Simulation summary

We ran r²SCAN+rVV10 on amorphous C60Si40 at 2.815 g/cm³ (remark: a learned potential made the glass) and found that its system pressure is -7.2 GPa. We ran evGW0@r²SCAN on Ag2GeS3 in Cmc21 (+1.6% biaxial strain in the (100) plane) and found that its computed energy band gap is 1.65 eV. In experiments on unstrained Ag2GeS3 (Cmc21), the band gap is 2.04 eV (powder, UV-vis diffuse reflectance). When boron(III) fluoride in P2$_{1}$/c is calculated with r²SCAN+rVV10, the K/G is 2.24, the compressional wave velocity is 2.78 km/s, the transverse wave speed c$_{T}$ is 1.47 km/s, the mean sound velocity v$_{m}$ is 1.64 km/s, the Debye temperature (Θ$_{D}$) is 211 K and the minimum phonon thermal conductivity is 0.59 W/(m K). When BaLaCo$_{4}$As$_{4}$ in P4/mmm is calculated with r²SCAN with spin–orbit coupling, the Co orbital magnetic moment (spin quantization axis along c) is 0.036 Bohr magnetons and the μ$_{orb}$ of Co (spins ∥ a) is 0.041 Bohr magnetons. We ran r2SCAN meta-GGA on a CoNiAl$_{2}$(001) slab in P4/mmm (outermost layer Ni, subsurface Al) and found that its workfunction is 4.28 eV. When Hg$_{3}$Ga$_{3}$Te$_{2}$SeI$_{3}$ in P31m is calculated with BLYP+D3, the minimum optical phonon frequency ω$_{min}$ at the Γ point (imaginary modes negative) is 20.87 1/cm. We ran MACE-MPA-0+D3(BJ) (machine-learned potential) on K$_{5}$AuBi$_{2}$ in R$\bar{3}$m and found that its K$_{0}$ is 19 GPa. We ran r2SCAN meta-GGA on BaCu$_{2}$GaAl$_{2}$ in Cmcm (remark: metallic, and in good metals electrons carry most of the heat) and found that its K/G is 1.41, its compressional wave velocity is 5.03 km/s, its transverse wave speed c$_{T}$ is 3.04 km/s, its mean sound velocity v$_{m}$ is 3.36 km/s, its Debye temperature (Θ$_{D}$) is 375 K and its minimum phonon thermal conductivity is 0.87 W/(m K).